DFT results

rev-vdW-DF2 gives B2S2O9 (space group C2) a cell volume per atom of 10.7 Å3/atom.
HISS gives CoIrNi4Cu2 (space group I4/mmm) (remark: doubtful: it relaxed to a cell whose proportions differ from the given one's by over 8%) a cell volume per atom of 12.5 Å3/atom.
optPBE-vdW gives Cd2SiO4 (space group Pbam) a cell volume per atom of 11.3 Å3/atom.
r2SCAN+rVV10 predicts that Bi4Zn2Mg3Ca (space group C2/m) has a cell volume per atom of 27.2 Å3/atom.
r2SCAN gives Al3Sc2Ge (space group R-3m) a cell volume per atom of 17.6 Å3/atom.
r2SCAN predicts that GeAlGaO4 (space group Cc) has a cell volume per atom of 14.2 Å3/atom.
PBEsol predicts that VHfSb (space group I4/mmm) (under biaxial strain of +1% in the (110) plane) has a cell volume per atom of 19.0 Å3/atom.
Experimentally, Cd(NO3)(OH)·H2O (Pbca) has a volume of 10.44 Å³/atom (diffraction). r2SCAN+rVV10 gives Cd(NO3)(OH)·H2O (space group Pbca) a cell volume per atom of 10.1 Å3/atom.